Task: estimate the DFT (r2SCAN) result for ScTa₆₃N₆₄ (Fm3̄m, #225).
Answer: V/N 10.7 Å^3/atom

Q: What does DFT (r2SCAN) give for Zr₄O₇(O₂) (P1, #1)?
A: The V/N is 11.2 Å^3/atom.

Q: What does DFT (r2SCAN) give for FeGaAl (I4mm)?
A: The V/N is 12.9 Å^3/atom.

Q: What does DFT (r2SCAN) give for Zn₃MoO₆ (Pnma, #62)?
A: The V/N is 12.1 Å^3/atom.

Q: What does r2SCAN+rVV10 give for K₈CaTe₆ (I4̄2m, #121)?
A: The V/N is 36.4 Å^3/atom.

In experiments on SrO (Fm-3m), the volume is 17.01 Å³/atom (diffraction).
Task: estimate the WC result for rock-salt SrO (Fm-3m).
Answer: V/N 16.8 Å^3/atom

Q: What does PET-MAD-S 1.6 (machine-learned potential) give for HgAsP (C2) (remark: doubtful: it relaxed to a cell whose proportions differ from the given one's by over 8%)?
A: The V/N is 23.4 Å^3/atom.

Task: estimate the rVV10 result for AgBS₂ (C2/c, #15) (under biaxial strain of -1% in the (001) plane).
Answer: V/N 19.6 Å^3/atom

As measured, ZnTe (F-43m) has a volume of 28.22 Å³/atom (diffraction).
Task: estimate the PBE0-1/3 result for zinc telluride (ZnTe) (R3m, #160).
Answer: V/N 28.8 Å^3/atom

Q: What does DFT (r2SCAN) give for C3Si (Pmma) (+4.5% biaxial strain in the (001) plane)?
A: The V/N is 8.6 Å^3/atom.

Task: estimate the SevenNet-l3i5 (machine-learned potential) result for Hf₄ZrSnN₈ (Amm2, #38) (-1.2% strain applied along the [010] axis).
Answer: V/N 12.1 Å^3/atom

Q: What does DFT-PBEsol give for ordered VMn₂Ge₀.₅Si₀.₅ (I4mm, #107)?
A: The V/N is 11.3 Å^3/atom.

Task: estimate the mBEEF result for Fe₄Pt₅ (I4/mmm, #139).
Answer: V/N 13.8 Å^3/atom

Task: estimate the hybrid DFT (HSE06) result for YLu₂Sc₃Pd₆ (Immm, #71) (+1% strain applied along the [001] axis).
Answer: V/N 19.5 Å^3/atom

Q: What does DFT (r2SCAN) give for ZnF₃ (R3̄c, #167)?
A: The V/N is 11.9 Å^3/atom.

When GeO2 (P42/mnm) is measured, the volume is 9.21 Å³/atom (diffraction).
Q: What does DFT (r2SCAN) give for germanium dioxide (GeO₂) (I4/m, #87)?
A: The V/N is 11.3 Å^3/atom.